[r2SCAN+rVV10 with HSE06 band edges] vertical ZrSeS/PtSe2 heterostructure of monolayers: electron barrier from the lower sheet into the upper = -0.704 eV
[r²SCAN] CsGd(SeO4)2 (space group P-3): magnetisation = 0.35 T
[r2SCAN+rVV10] ZrNi3(10-10) on InGaP2(100) [zincblende (110)]: shortest distance across = 2.11 Å, interface dipole = 0.20 eV
[r²SCAN] Ca2OsO6 (space group P42/mnm, no. 136): mean phonon frequency (Ca) = 218 cm-1, mean phonon frequency (Os) = 204 cm-1, mean phonon frequency (O) = 436 cm-1
[r2SCAN+U] K2NaPuF8 (space group I4/mmm, no. 139): field gradient Vzz (K) = -2.61 ×10²¹ V/m², field gradient's asymmetry (K) = 0.00, quadrupole coupling size (K) = 3.80 MHz, highest NQR line (K) = 1.90 MHz, field gradient Vzz (Na) = 0.55 ×10²¹ V/m², field gradient's asymmetry (Na) = 0.00
[r²SCAN] RbVBr3 (space group P63/mmc, no. 194): volume = 31.0 Å³/atom; vs experiment: volume 29.85 Å³/atom (diffraction)
[r²SCAN] AgScSe2 (space group P3m1, no. 156): volume = 23.9 Å³/atom
[r²SCAN] Ta2GaC MAX phase (space group P63/mmc), dilute La solute (remark: it replaces Ta; with a chemical potential of -0.74 eV for the replaced atom): heat of solution from its element = 1.68 eV
[HSE06] Ba4Ir3O10 (space group Cmce): electron mass in the lightest direction = 1.3 m_e, electron density of states mass = 4.8 m_e, effective density of conduction states at 300 K = 2.6e+20 per cm³, hole mass = 1.5 m_e, hole mass in the lightest direction = 0.58 m_e, hole mass in the heaviest direction = 43 m_e
[r2SCAN+rVV10] InAsS4 (space group I-4, no. 82), self-trapped electron polaron: trapping energy = 0.14 eV, level below conduction band = 0.78 eV, distortion energy = 0.64 eV
[r2SCAN+SOC] NaYCl4 (space group P2/c): r2SCAN gap with the coupling = 5.15 eV
[r2SCAN shifted to the HSE06 gap] MgTa2O6 (space group P321, no. 150): onset of direct absorption at 1 per μm = 5.17 eV, calculated onset above band gap = 0.04 eV, onset of direct absorption at 10 per μm = 5.36 eV, direct absorption at 589 nm = 0.00 per μm, efficiency of an ideal solar cell 0.5 μm thick by direct absorption = 0.0 %
[r²SCAN] Cu2Se (space group P21/c, no. 14): energy of formation = -0.13 eV/atom; vs experiment: formation enthalpy -59.31 kJ/mol (powder, 298.15 K, calorimetry)
[HSE06] Ba2CoF6 (space group C2/m): calculated band gap = 5.01 eV
[r2SCAN+U] BaVO3 (space group C2221, no. 20): bulk over shear modulus = 1.51, longitudinal sound speed = 6.14 km/s, transverse sound speed = 3.64 km/s, mean sound speed = 4.03 km/s, Debye temperature = 512 K, minimum lattice thermal conductivity = 1.4 W/(m K)
[r2SCAN+rVV10] C14H18Br2I2N2 (space group P-1, no. 2): energy above hull = 171 meV/atom, cohesive energy = 4.46 eV/atom, density = 2.32 g/cm³, formation energy with spin-orbit coupling = -0.102 eV/atom
[r2SCAN+rVV10] Cs2RbAg3Sb2 (space group R-3m, no. 166): electrons per atom (filled shells, Sb 5s) = 1.7, band centre from the valence band top (filled shells, Sb 5s) = -8.19 eV, electrons per atom (filled shells, Sb 5p) = 4.4, band centre from the valence band top (filled shells, Sb 5p) = -1.04 eV
[r²SCAN] TcO2 (space group P21/c), at 600 K: lattice thermal conductivity (a) = 13 W/(m K), lattice thermal conductivity (b) = 16 W/(m K), lattice thermal conductivity (c) = 13 W/(m K)
[r²SCAN] PbFe4PoO9 (space group Pmc21, no. 26): shear modulus = 41 GPa, Young's modulus = 104 GPa
[r²SCAN] GdCoC2 (space group Amm2, no. 38): wavelength (dip in reflectance) = 610 nm, reflectance (dip in reflectance) = 37 %
[r2SCAN with HSE06 band edges] rhombohedral β-CuSCN, interstitial N: transition level above valence band (+1/0) = 0.22 eV, transition level below conduction band (+1/0) = 3.20 eV, transition level above valence band (-1/-2) = 1.80 eV, transition level below conduction band (-1/-2) = 1.62 eV
[r2SCAN+rVV10 with HSE06 band edges] HgCd2S3 (space group Cmc21, no. 36), Nd-on-Hg substitution, in the growth that favours it most: formation energy with Fermi level at valence band top (charge +1) = -0.06 eV, formation energy with Fermi level at valence band top (charge 0) = 1.53 eV
[derived from HSE06, and from the study of self-trapping (r2SCAN, with the carrier's self-interaction removed), with any spin-orbit correction] Ca2Al2O5 (space group Ima2, no. 46): calculated band gap, with any spin-orbit shift, less the depth of the self-trapped hole's level = 3.73 eV
[r²SCAN] Rh2IrPt (space group R-3m, no. 166): permittivity at 633 nm (ε1) = -32, permittivity at 633 nm (ε2) = 32
[r²SCAN] BaPdPtGe2 (space group I-4m2, no. 119): interband ε2 (0.5 eV) = 34, interband ε2 (0.75 eV) = 16, interband ε2 (1 eV) = 10, interband ε2 (1.25 eV) = 12, interband ε2 (1.5 eV) = 22, interband ε2 (2 eV) = 16
[HSE06] Hg2Zn4S3Se3 (space group P3m1, no. 156), +2% uniaxial strain along [0001]: lowest optical phonon at the zone centre (negative if imaginary) = 24.22 cm⁻¹
[r2SCAN+rVV10] VCoGa2 (space group P4/mmm): volume = 12.5 Å³/atom
[r2SCAN+rVV10] Tl2Np2ZrSe6 (space group C2/m, no. 12): sizes of spin moments (with spin-orbit coupling, Np) = 3.54 μB, net spin moment (with spin-orbit coupling) = 7.75 μB per formula unit
[r²SCAN] Ni5In3 (space group Cmmm): states at the Fermi level = 0.61 per eV per atom
[r²SCAN] RbNa2Cd2F7 (space group I4/mmm, no. 139): mean electron mass = 0.51 m_e
[r2SCAN with HSE06's shift] glassy Ge49Si8Te29Se14 (at.%) (remark: a learned potential made the glass; this method failed a lab check: Tauc gap, between like materials): calculated Tauc gap = 0.518 eV
[r2SCAN+rVV10 with HSE06 band edges] Hf(0001)/Na2Te(111) (remark: this method failed a lab check: a barrier's change between two metals on one substrate): electron barrier = 0.159 eV, hole barrier = 2.56 eV